Computed values

InAl2PAs2 (P3m1); GGA-PBEsol; computed smallest valence-to-conduction band gap at the same k-point 0.909 eV
c-boron phosphide, +1.6% [001] uniaxial strain; DFT-LDA; computed smallest valence-to-conduction band gap at the same k-point 3.316 eV [expt.: BP (F-43m): smallest direct gap = 4.25 eV (film, photo- and electroreflectance)]
monoclinic digallium triselenide(010) surface, 11.7 Å slab; HSE06@PBE; computed smallest valence-to-conduction band gap at the same k-point 2.258 eV [expt.: bulk Ga2Se3 (Cc): band gap = 2.28 eV (optical absorption edge)]
GeSi7 (Pm), -2.4% uniaxial strain along [001]; GFN1-xTB (tight binding); computed smallest valence-to-conduction band gap at the same k-point 0.183 eV
SiS2 (P42/nmc), sheet, 2 layers; PBE+D3(BJ); computed smallest valence-to-conduction band gap at the same k-point 2.050 eV
ZnGa2Se4 (I-4), on the lattice of ZnGa2S4; GGA-PBE; computed smallest valence-to-conduction band gap at the same k-point 1.684 eV [expt.: unstrained ZnGa2Se4 (defect chalcopyrite, I-4): band gap = 2.2 eV (298 K, approximate)]
antifluorite potassium selenide, at 2 gigapascals; r2SCAN meta-GGA; computed smallest valence-to-conduction band gap at the same k-point 3.089 eV
diamond (carbon), at 15 gigapascals; GW (G₀W₀@PBE); computed smallest valence-to-conduction band gap at the same k-point 7.482 eV [expt.: C (diamond, Fd-3m) at ambient pressure: smallest direct gap = 7.3 eV (298 K)]
ordered Hg0.5Cd0.5S (R3m), lattice fixed to that of HgZnS2; DFT-LDA (remark: doubtful: the gap is so narrow that the bands may be crossed or inverted); computed smallest valence-to-conduction band gap at the same k-point 0.139 eV
cubic aluminium phosphide, -2% biaxial strain parallel to (110); GGA-PBEsol; computed smallest valence-to-conduction band gap at the same k-point 3.130 eV [expt.: unstrained AlP (F-43m): smallest direct gap = 3.6 eV (298 K, at zone centre)]
ordered Mg0.5Zn0.5O (P3m1), +2% biaxial strain parallel to (0001); r2SCAN meta-GGA; computed smallest valence-to-conduction band gap at the same k-point 2.282 eV [expt.: Mg0.5Zn0.5O (alloy, P63mc): band gap = 4.5 eV (film)]
α-gallium orthophosphate; HSEsol; computed smallest valence-to-conduction band gap at the same k-point 6.849 eV [expt.: band gap = 7.1 eV]
AlAs (aluminum arsenide); RPBE+D3; computed smallest valence-to-conduction band gap at the same k-point 1.996 eV [expt.: smallest direct gap = 3.13 eV]
wurtzite CdS (P63mc); vdW-DF-cx; computed smallest valence-to-conduction band gap at the same k-point 1.092 eV [expt.: band gap = 2.4 eV (bulk)]
ordered Cd0.5Mg0.5S (P3m1); PBE0@PBE; computed smallest valence-to-conduction band gap at the same k-point 3.698 eV
zircon-type yttrium orthovanadate; GGA-PBE; computed smallest valence-to-conduction band gap at the same k-point 2.800 eV [expt.: optical gap = 3.78 eV (at an unstated temperature, by optical absorption, on a single crystal)]
ordered In0.5Ga0.5N (R3m), +1.5% [0001] uniaxial strain; HSE06@PBE; computed smallest valence-to-conduction band gap at the same k-point 1.118 eV [expt.: In0.5Ga0.5N (alloy, wurtzite, P63mc): band gap = 1.75 eV (film, 295 K, optical absorption)]
rutile GeO2 (P42/mnm); GGA-PBE; computed smallest valence-to-conduction band gap at the same k-point 1.613 eV [expt.: band gap = 4.6 eV (rutile, single crystal, spectroscopic ellipsometry)]
Rb2Sb2Al2O7 (P-3m1), lattice fixed to that of K2Sb2Al2O7; HSE06 hybrid DFT; computed smallest valence-to-conduction band gap at the same k-point 4.730 eV
NaCl-type barium telluride, biaxially strained by +2% in the (001) plane, cell otherwise fixed; revPBE; computed smallest valence-to-conduction band gap at the same k-point 2.002 eV
SrS (strontium sulphide) (Fm-3m), lattice fixed to that of BaS; GGA-PBE; computed smallest valence-to-conduction band gap at the same k-point 2.623 eV [expt.: unstrained SrS (NaCl type, Fm-3m): smallest direct gap = 4.83 eV (single crystal, 2 K, direct gap at X point)]
RbSnAs (P6_3mc); r²SCAN+D3(BJ); computed smallest valence-to-conduction band gap at the same k-point 0.638 eV
LiBC (lithium borocarbide) (P6_3/mmc); HSE06@PBE; computed smallest valence-to-conduction band gap at the same k-point 1.950 eV
zinc-blende GaSb (F-43m); B3PW91; computed smallest valence-to-conduction band gap at the same k-point 1.044 eV [expt.: band gap = 0.8 eV (80 K, optical absorption edge)]